Calculated properties

crystal; symmetry; system; functional; remark; result; observed
cubic CdF2; -; -; rev-vdW-DF2; -; "isotropic shear modulus 29.7 GPa; isotropic Young's modulus 81.3 GPa; isotropic Poisson's ratio 0.368; elastic constant C11 174 GPa; elastic constant C12 66.5 GPa; elastic constant C13 66.5 GPa"; shear modulus 33 GPa, Poisson's ratio 0.36 (fluorite, 295 K, Hill average of single-crystal constants, ultrasonic pulse), C11 184 GPa (fluorite, single crystal, 295 K), C12 66.7 GPa
Ru6AlSi5; Immm; (011) surface, ending in half a plane of Al over Ru; r²SCAN; -; surface energy 2.55 J/m²; -
Al2Pt3ZnZr3; Amm2; -; r²SCAN; -; "field gradient Vzz (Zn) 1.96 ×10²¹ V/m²; field gradient's asymmetry (Zn) 0.56; quadrupole coupling size (Zn) 5.79 MHz; highest NQR line (Zn) 1.65 MHz; field gradient Vzz (Al) 0.62 ×10²¹ V/m²; field gradient's asymmetry (Al) 0.52"; -
crystalline HfV in contact with amorphous ZrO2, interfacial oxygen 4.5 nm⁻²; -; -; r2SCAN with HSE06 band edges; "a learned potential made the glass; doubtful"; hole barrier 4.28 eV; -